First-principles data

When NdSe2Tl in R-3m, no. 166 is calculated with HSE06 hybrid DFT, the intrinsic σ/τ at 900 K is 0.00031 ×10¹⁸ per Ω m s.
When AsCaP2 in P-1, no. 2 (at a temperature of 300 K) is calculated with r2SCAN meta-GGA, the lattice contribution to the thermal conductivity parallel to a is 5.0 W m⁻¹ K⁻¹, the lattice thermal conductivity κ_l in the b direction is 3.1 W m⁻¹ K⁻¹ and the LTC along the c-axis is 4.6 W m⁻¹ K⁻¹.
We ran r2SCAN meta-GGA on Ir3Ni in I4/mmm, no. 139 and found that its electric field gradient (EFG) V_zz at nickel nuclei is -1.81 ×10²¹ V/m², its electric field gradient asymmetry η at the nickel nucleus is 0.00, its magnitude of e²qQ/h at the Ni site is 7.09 MHz and its highest NQR transition frequency for Ni is 3.54 MHz.
We ran r2SCAN+rVV10 on a-S-Se-Ge (35 at.% Se and 15 at.% Ge, balance S) (remark: a learned potential made the glass; this method failed its lab check; its conductivities tend to be low) and found that its harmonic (Allen-Feldman) thermal conductivity at 100 K is 0.118 W m⁻¹ K⁻¹, its harmonic (Allen-Feldman) thermal conductivity at 150 K is 0.125 W m⁻¹ K⁻¹, its harmonic (Allen-Feldman) thermal conductivity at 200 K is 0.129 W m⁻¹ K⁻¹, its harmonic (Allen-Feldman) thermal conductivity at 250 K is 0.131 W m⁻¹ K⁻¹, its harmonic (Allen-Feldman) thermal conductivity at 400 K is 0.133 W m⁻¹ K⁻¹ and its harmonic (Allen-Feldman) thermal conductivity at 500 K is 0.134 W m⁻¹ K⁻¹.
When α-Al2BaGe2 is calculated with r2SCAN meta-GGA, the first-neighbor distance r(Al–Ge) is 2.54 Å and the first-neighbor distance r(Ba–Ge) is 3.30 Å.
We ran r2SCAN+rVV10 with HSE06 band edges on Fm-3m SrO(100) on Fm-3m BaTe(100) and found that its valence band offset (SrO relative to BaTe) is -1.18 eV and its conduction band offset (SrO relative to BaTe) is 1.55 eV.
We ran r2SCAN+U on FeO2 in P42/mnm and found that its mean atomic volume is 10.1 Å3/atom. As measured, FeO2 (P1) has a volume of 14.21 Å³/atom (diffraction).
When ordered MoSe0.5Te1.5 in Pm, no. 6 is calculated with HSE06+D3(BJ) (remark: doubtful: it includes the strain energy of another functional's geometry), the E_form is -0.37 eV per atom.
We ran r2SCAN meta-GGA on Co5Ir in Cmmm and found that its net magnetization is 1.77 T and its spin polarisation P(E_F) is -55 %.
We ran r2SCAN meta-GGA on AsHf2 in Pnma, no. 62 and found that its N_5d(E_F) of Hf in states/(eV·Hf atom) is 0.66, its N_4s(E_F) of As in states/(eV·As atom) is 0.009 and its N_4p(E_F) of As in states/(eV·As atom) is 0.065.
When Y_{Al} in a-Al2O3 (site-to-site average) is calculated with HSE06 hybrid DFT (remark: this method missed its lab check; a learned potential made the glass; only 3 of 6 sites gave a value), the vertical charge transition level above the VBM, charge -1 to 0 is 3.63 eV and the vertical transition level (-1 → 0), depth below the conduction band minimum is 1.83 eV.
When the (211) facet of antiperovskite BiCa3N is calculated with r2SCAN meta-GGA, the γ_surf is 1.02 J/m2.
When Ga5InMg7 in Imm2, no. 44 is calculated with r2SCAN meta-GGA (remark: metallic, and in good metals electrons carry most of the heat), the K/μ is 3.09, the longitudinal sound velocity v_L is 4.17 km s⁻¹, the transverse sound velocity is 1.98 km s⁻¹, the average acoustic velocity is 2.23 km s⁻¹, the Debye temperature θ_D is 243 K and the minimum phonon thermal conductivity is 0.61 W m⁻¹ K⁻¹.
We ran r2SCAN+rVV10 on the (310) surface of Ac4As3 in Pm-3m and found that its γ_surf is 0.91 J/m2.
When Cl_{O} in BiO3Y3 in C2/m, no. 12 (Wyck. 4i, x/a = 0.06, y/b = 0, z/c = 0.19) is calculated with r2SCAN with HSE06 band edges, the no. of unpaired e⁻ (charge +1) is 0.00, the no. of unpaired e⁻ (charge 0) is 1 and the no. of unpaired e⁻ (charge -1) is 0.00.
When I-42d ZnSiAs2(100) on Fm-3m SrO(100) is calculated with r2SCAN+rVV10, the work of separation W_sep is 0.348 J/m2, the shortest distance across the interface is 1.83 Å and the interfacial dipole shift is 1.91 eV.
When Ba2CaO6U in P21/c, no. 14 (temperature: 300) is calculated with HSE06 hybrid DFT, the lattice thermal cond. κ_latt ∥ c (T = 300 K, HSE06, Boltzmann eq.) is 1.80 W m⁻¹ K⁻¹.
When Co2IrNi in P4/mmm, no. 123 is calculated with PET-OMat-S (machine-learned potential), the E_form is 0.03 eV per atom.
We ran r2SCAN meta-GGA on NiRh2Ta in P4/mmm, no. 123 and found that its elastic tensor component C11 is 396 GPa, its elastic tensor component C12 is 177 GPa, its elastic tensor component C13 is 211 GPa, its elastic tensor component C33 is 406 GPa, its elastic tensor component C44 is 167 GPa and its elastic tensor component C66 is 176 GPa.
We ran DFT (PBEsol) on H4ThY in I41/amd, no. 141 and found that its magnetization M is 0.00 μB/atom.
We ran r2SCAN meta-GGA on Zr2Au3Al5 in Cmc21 and found that its N_4d(E_F) of Zr in states/(eV·Zr atom) is 0.84, its N_5d(E_F) of Au in states/(eV·Au atom) is 0.066 and its N_3p(E_F) of Al in states/(eV·Al atom) is 0.095.
We ran r2SCAN meta-GGA on B2 ScZn in Pm-3m and found that its Eliashberg coupling constant λ is 0.32, its relative contribution of the three lowest phonon branches to λ is 55 %, its T_c is 0.00 K, its superconducting critical temperature T_c (anisotropic calculation) is 0.00 K, its renormalized Sommerfeld coefficient γ_0(1 + λ_ep) is 4.5 mJ/(K² mol of formula units) and its total density of states at E_F (spin up + spin down) is 0.73 per eV per atom.
We ran HSE06 hybrid DFT on Ag2SSiTe2 in Cmc21, no. 36 and found that its mean atomic volume is 27.1 Å3/atom.
We ran r2SCAN meta-GGA on ScSe6Y5 in C2/m, no. 12 and found that its computed E_g is 0.00 eV.
When As2GeO8Sr in C2/m, no. 12 is calculated with HSE06 hybrid DFT, the computed E_g is 4.96 eV.
We ran r2SCAN meta-GGA on IrNaO6Sr2 in P21/c, no. 14 and found that its highest magnetic moment on any atom is 0.74 μB, its net magnetization is 0.00 T and its magnetic energy difference ΔE = E_other − E_FM (lowest-energy other order) is -5 meV per magnetic atom.
We ran r2SCAN meta-GGA on FeRu2W in P4/mmm, no. 123 and found that its mean atomic volume is 13.7 Å3/atom.
We ran r2SCAN+rVV10 on CoNiS4Sn in P21, no. 4 and found that its highest magnetic moment on any atom is 2.17 μB, its net magnetization is 0.09 T and its unsigned degree of spin polarisation at E_F is 100 %.
We ran r2SCAN+rVV10 on the (001) facet of K2Na(CO3)(HCO3)·2H2O in Pnma, no. 62 (H-terminated, with 2 O beneath) and found that its energy of occupied surface states above the valence band maximum is 1.21 eV and its isotropic surface stress f (tensile positive) is 0.0 N/m.
When Sr3Al2TiO9 in P-3m1 is calculated with r2SCAN meta-GGA, the magnetic ordering temperature in the mean-field approximation is 314 K, the T_CW is 294 K and the energy width of the spin-wave spectrum is 1090 meV.
We ran r2SCAN+rVV10 shifted to the HSE06 gap on At2PbY2 in R-3m, no. 166 and found that its long-wavelength limit of the optical refractive index n_∞ is 3.42, its high-frequency dielectric constant ε_∞ is 11.7, its n(589 nm) is 2.57, its static electronic birefringence is 0.649, its birefringence Δn at 589 nm is 1.689 and its E_onset (direct absorption, α = 1/μm) is 1.02 eV.
When Al2Cl8CuK in R-3, no. 148 is calculated with r2SCAN+rVV10, the mean atomic volume is 23.9 Å3/atom.